Calculated properties

BeHg3S4 (space group I-42m) / hybrid DFT (HSE06) / calculated minimum vertical band gap 1.386 eV
In3AlP3As (space group Cm), +2.4% biaxial strain in the (010) plane, other dimensions held / DFT (LDA) / calculated minimum vertical band gap 0.424 eV
monoclinic HfSnS$_{3}$Se (space group Cm), constrained to the HfPtS$_{3}$Se lattice / HSE06+D3(BJ) / calculated minimum vertical band gap 1.818 eV
rhombohedral RbYS$_{2}$ (space group R$\bar{3}$m) / DFT-PBEsol / calculated minimum vertical band gap 2.830 eV
Rn (space group Im-3m) / DD-r²SCANH / calculated minimum vertical band gap 8.273 eV
rhombohedral YNaOS (space group R$\bar{3}$m) / GAM / calculated minimum vertical band gap 3.241 eV
γ-nitrogen (N), pressure: 4 GPa / TASK / calculated minimum vertical band gap 7.745 eV [experiment: N2 (Pa-3): optical gap = 8.5 eV (film, 6 K, VUV absorption)]
orthorhombic Cs$_{2}$La$_{2}$ZnCdSe$_{6}$ (space group Amm2), constrained to the Cs$_{2}$La$_{2}$ZnCdTe$_{6}$ lattice / WC / calculated minimum vertical band gap 1.992 eV